DFT results

1. fergusonite LuTaO4 (space group C2/c, #15): r²SCAN static dielectric constant κ 19.2; vs observed: LuTaO4 (M'-type fergusonite, P2/a, P2/c): static permittivity = 16.2 (ceramic, 300 K, infrared reflectivity fit)
2. K3AlO3 (space group C2/m, #12): r²SCAN static dielectric constant κ 7.8
3. alpha-MnO2: r2SCAN+U and HSE06 static dielectric constant κ 12.6; vs observed: MnO2 (pyrolusite, P42/mnm): static permittivity = 12.8 (at 1 MHz)
4. In2TeS4 (space group I4/m): r2SCAN and r2SCAN+rVV10 static dielectric constant κ 17.1
5. V2Mo3O14 (space group P1, #1): r2SCAN+U static dielectric constant κ 41.4
6. Fe3CrV4O16 (space group C2, #5): r2SCAN+U, with HSE06's ε∞ static dielectric constant κ 14.5
7. Li6Cl2IBr3 (space group P1): GGA-PBEsol static dielectric constant κ 4.9
8. RbKLi2Se2 (space group P4mm), -1.5% biaxial strain in the (110) plane: r2SCAN+D3(BJ) static dielectric constant κ 7.4